Simulation summary

Calculations on tetragonal TaUFrO6 (P4_1, tetragonal) (ISPIN = 1) with r2SCAN meta-GGA yield a theoretical lowest direct bandgap of 2.11 eV.

With HSE06 hybrid DFT, we obtain for LuAlO3 (P63/mmc) a theoretical lowest direct bandgap of 5.66 eV and a mass density of 7.32 g/cm^3. In the lab, LuAlO3 (Pnma) shows a density of 8.4 g/cm³ (298 K, Ce-activated).

With GGA-PBE, we obtain for triclinic AlLiSi2N4 (P1, triclinic) a theoretical lowest direct bandgap of 4.00 eV.

Calculations on trigonal TlNa3F6 (P-31c, trigonal) with HSE06 hybrid DFT yield a theoretical lowest direct bandgap of 5.60 eV.

Calculations on monoclinic FePS (P2_1/c, monoclinic) with r2SCAN meta-GGA yield a theoretical lowest direct bandgap of 1.28 eV.

Calculations on orthorhombic Ba3SiO3 (Cmce, orthorhombic) with r2SCAN meta-GGA yield a theoretical lowest direct bandgap of 1.07 eV.

Calculations on SrCaHf2O6 (R3) with PBE0 yield a theoretical lowest direct bandgap of 7.24 eV, a mass density of 6.83 g/cm^3 and a formation energy with respect to competing phases of 46 meV/atom.

With r2SCAN meta-GGA, we obtain for VO2F (Cc) a theoretical lowest direct bandgap of 1.83 eV.

With HSE06 hybrid DFT, we obtain for orthorhombic La2Se2S (Pnma, orthorhombic) a theoretical lowest direct bandgap of 1.44 eV and a mass density of 5.71 g/cm^3.

With r2SCAN+rVV10, we obtain for triclinic NbLi3O4 (P-1, triclinic) a theoretical lowest direct bandgap of 4.94 eV.

Calculations on rhombohedral V3Al3O8 (R-3m, rhombohedral) with r2SCAN+U yield a theoretical lowest direct bandgap of 0.25 eV.

Calculations on orthorhombic CNCl (Pmmn, orthorhombic) with r2SCAN+D4 yield a theoretical lowest direct bandgap of 6.35 eV.

With HSE06 hybrid DFT, we obtain for Na2TiO3 (C2/m) a theoretical lowest direct bandgap of 4.97 eV and a mass density of 3.54 g/cm^3. As measured, Na2TiO3 (phase not stated) has a density of 3.19 g/cm³.

With HSE06 hybrid DFT, we obtain for hexagonal NaSe (P-62m, hexagonal) a theoretical lowest direct bandgap of 1.96 eV, a mass density of 3.22 g/cm^3 and a formation energy with respect to competing phases of 12 meV/atom. Measurements on NaSe (Li2O2 type, P63/mmc) find a density of 3.35 g/cm³.

Calculations on hexagonal BaIBr (P-62m, hexagonal) with HSE06 hybrid DFT yield a theoretical lowest direct bandgap of 4.35 eV. Measurements on BaIBr (Pnma) find a band gap of 5.58 eV (measured exciton peak).

With HSE06 hybrid DFT, we obtain for rhombohedral UBiO4 (R-3m, rhombohedral) a theoretical lowest direct bandgap of 2.57 eV.